First-principles data

compound  symmetry  case  measured  theory  remark  result
CoNi  P6̄m2  -  CoNi (Fm-3m): saturation moment per atom = 1.2 μB (extrapolated to 0 K and infinite field, magnetic induction)  r2SCAN meta-GGA  -  volume magnetization μ_0M 1.41 T; degree of spin polarisation at the Fermi energy -71 %
InCrS3  Cmc21  -  -  r2SCAN+rVV10  -  avg. Bader charge (In) 1.33 e; avg. Bader charge (Cr) 1.42 e; avg. Bader charge (S) -0.92 e
MgSn₂O₃  Pnma  -  -  r2SCAN meta-GGA  -  Fröhlich coupling constant α for electrons 1.01; polaronic binding energy of a conduction electron 53 meV; m*_pol (electron) 0.46 m₀; dimensionless Fröhlich hole–phonon coupling constant 1.52; binding energy E_pol of a hole polaron 81 meV; mean polar LO phonon energy 51 meV
Rb₄CuPu₃O₁₂  P1  -  -  r2SCAN+U  -  E above hull 79 meV per atom; ρ_calc 6.73 g/cm^3
Pd₅In  C2/m  -  -  r2SCAN meta-GGA  -  4d-projected electron count per Pd site in the occupied bands 9.3; band center ε_4d − E_F of occupied Pd states -2.45 eV; 5s-projected electron count per In site in the occupied bands 1.1; band center ε_5s − E_F of occupied In states -6.40 eV; 5p-projected electron count per In site in the occupied bands 1.9; band center ε_5p − E_F of occupied In states -3.62 eV
Cs₃V₂Cl₉  P6₃/mmc  -  -  r2SCAN+U+rVV10 and HSE06  -  total (electronic + ionic) dielectric constant 5.5
Ti₆FeGa₂  P6̄2m  -  -  r2SCAN meta-GGA  -  ⟨V_Bader⟩(Ti) 12.6 Å3; ⟨V_Bader⟩(Fe) 20.7 Å3; ⟨V_Bader⟩(Ga) 23.1 Å3
magnesium aluminium oxide spinel  -  Be incorporated on the Al sublattice (Be(Al))  -  HSE06 hybrid DFT  -  emission bandwidth at 300 K for electron capture by a center of charge 0 0.81 eV
ScPtGaAl  Cmc21  -  -  r2SCAN meta-GGA  -  4p-projected electron count per Ga site in the occupied bands 2.5; band center ε_4p − E_F of occupied Ga states -3.34 eV; 3p-projected electron count per Al site in the occupied bands 2.3; band center ε_3p − E_F of occupied Al states -3.49 eV
Zr₃Pd₄Bi₂Sb₂  I4̄2m  -  -  r2SCAN + spin-orbit coupling  The undoped crystal's own electrons and holes change the coefficient by 10 μV/K or more up to 10¹⁸ per cm³ at 600 K and up to 10¹⁹ at 900 K, and the second set's often at heavier doping and lower temperature too. Those values, of which some even have their sign reversed, hang on the gap, and on giving electrons and holes the same relaxation time. HSE06 gives these bands a gap of 0.78 eV  ratio of a-axis electrical conductivity to relaxation time at 600 K without doping 0.011 ×10¹⁸ per Ω m s; ratio of a-axis electrical conductivity to relaxation time at 900 K without doping 0.20 ×10¹⁸ per Ω m s; conductivity-to-relaxation-time ratio (undoped, c direction, 600 K) 0.015 ×10¹⁸ per Ω m s; conductivity-to-relaxation-time ratio (undoped, c direction, 900 K) 0.26 ×10¹⁸ per Ω m s
Na₃LaHo₂Te₆  C2/m  -  -  r2SCAN+rVV10  -  avg. Bader charge (Na) 0.86 e; avg. Bader charge (La) 1.74 e; avg. Bader charge (Ho) 1.80 e; avg. Bader charge (Te) -1.32 e
TmAcWO₆  P312  Zr incorporated on the Ac sublattice (Zr(Ac))  -  HSE06 hybrid DFT  further charges may be stable; 4f levels left out  charge-state transition level (1+/0) referenced to the VBM 3.98 eV; charge-state transition level (1+/0) under the CBM 0.70 eV
SrZnMnF₆  P312  temp. 300 K  -  r2SCAN+U  -  third-order anharmonic force in classically sampled thermal configurations as a percent of the harmonic force 25; Γ_4ph as a percentage of Γ_total for heat-carrying phonons 13; Wigner coherence term as a percentage of total κ_L 14
ErPt2Si2  P4/nmm  (001) surface, ending in Er over Pt  -  r2SCAN meta-GGA  -  E_vac − E_F 3.07 eV
HfNb₂Ge  Cmcm  -  -  r2SCAN meta-GGA  -  real relative permittivity (n² − k²) at 633 nm -3.1; ε″(633 nm) 23
CaIn6Sn2  P-3m1  -  -  r2SCAN meta-GGA  -  width of the photon-energy range with hyperbolic dispersion 0.00 eV; average imaginary part of the interband relative permittivity (800–2500 nm) 91
Bi₃InMo₂O₁₂  C2/c  F incorporated on the O sublattice (F(O)), Wyckoff site 8f, x = 0.05, y = 0.29, z = 0.53  -  r2SCAN with HSE06 band edges  further charges may be stable  emission linewidth at 300 K for hole capture by the 0 charge state 0.62 eV
HfZrSc₂Ga₄Sb₄  I4mm  -  -  DFT (PBEsol)  -  density of states within about 0.4 eV of the Fermi energy 0.523 states/eV per atom; Hill-averaged shear modulus G_H 30.67 GPa; Young's modulus (Voigt–Reuss–Hill average) 81.71 GPa; elastic tensor component C11 190.1 GPa; elastic tensor component C12 9.88 GPa; elastic tensor component C13 52.78 GPa
BeCdSn₂As₄  I4̄  n-type carriers  -  HSE06 + spin-orbit coupling  -  thermopower at 300 K for a doping level of 1e+18 cm⁻³ -186 μV/K; thermopower at 300 K for a doping level of 1e+19 cm⁻³ -104 μV/K; thermopower at 300 K for a doping level of 1e+20 cm⁻³ -56 μV/K
IrPS  P213  Ir vacancy  -  r2SCAN with HSE06 band edges  further charges may be stable  number of unpaired electrons (q = +3) 0.00; number of unpaired electrons (q = +2) 1; number of unpaired electrons (q = -1) 2; number of unpaired electrons (q = -2) 1; number of unpaired electrons (q = -3) 0.00
MnC₂N₂S₂  C2/m  parallel spins  MnC2N2S2 (C2/m): ordered moment = 4.02 μB (for Mn, at 1.5 K, by neutron diffraction, on a powder)  MGGAC  -  highest spin moment of any atom 4.487 Bohr magnetons
ilmenite cadmium metastannate  -  Si incorporated on the O sublattice (Si(O)), 1 of 24 replaced  -  OFR2  doubtful: it includes the strain energy of another functional's geometry  substitution energy 5.39 eV
C22H24Er2O16  P-1  -  -  r2SCAN+rVV10  -  effective hole mass along a direction 10° from the a axis 2.7 m₀; effective hole mass along a direction tilted 7° from the c axis 8.4 m₀
CaYPt₂Ga₄  Amm2  -  -  r2SCAN meta-GGA  -  real relative permittivity (n² − k²) at 633 nm 0.28; ε″(633 nm) 21
Y₃Fe₂Sn₄  P1̄  -  -  r2SCAN meta-GGA  -  d ln M/d ln V 0.55; bulk modulus B 73.1 GPa
Ag₂Sn₃Se₄  C2/m  -  -  r2SCAN+rVV10  -  electron effective mass m_n* (density of states) 0.52 m₀; effective conduction band density of states (300 K) 9.4e+18 per cm³; gap to the next-higher conduction band 0.05 eV; m_h* 0.34 m₀; m_dh* 0.83 m₀; VB effective density of states at 300 K 1.9e+19 per cm³
SrBiO₃  C2/m  p-type transport  -  r2SCAN + spin-orbit coupling  The undoped crystal's own electrons and holes change the coefficient by 10 μV/K or more up to 10¹⁸ per cm³ at 600 K and up to 10¹⁹ at 900 K, and the second set's often at heavier doping and lower temperature too. Those values, of which some even have their sign reversed, hang on the gap, and on giving electrons and holes the same relaxation time. r2SCAN usually makes a gap too narrow. HSE06 gives these bands a gap of 0.97 eV  thermopower at 900 K for a doping level of 1e+18 cm⁻³ -89 μV/K; thermopower at 900 K for a doping level of 1e+19 cm⁻³ 242 μV/K; thermopower at 900 K for a doping level of 1e+20 cm⁻³ 336 μV/K; thermopower at 900 K for a doping level of 1e+21 cm⁻³ 146 μV/K
HgInGa₄Se₈  P4̄2m  -0.5% (001) biaxial strain  -  DFT (PBEsol)  -  volume per atom 25.7 Å^3/atom
La₃Mg₂Ga  P3̄m1  using the La₃In₂Ga cell parameters  -  HSE06 hybrid DFT  -  lowest optical-branch frequency at the BZ center (negative for an imaginary mode) 57.10 cm-1
C₈H₁₆O₄  I4  -  -  r2SCAN+rVV10  -  E above hull 154 meV per atom; cohesive energy 4.34 eV per atom; ρ_calc 1.38 g/cm^3
Pm-3m FeCo(110) on P63mc CdS(10-10)  -  -  -  r2SCAN+rVV10  -  shortest interfacial contact distance 2.30 Å; interface dipole 0.36 eV
Ba₁₂Pd₆Au  Im3̄  -  -  r2SCAN meta-GGA  -  m(Ba) 0.04 Bohr magnetons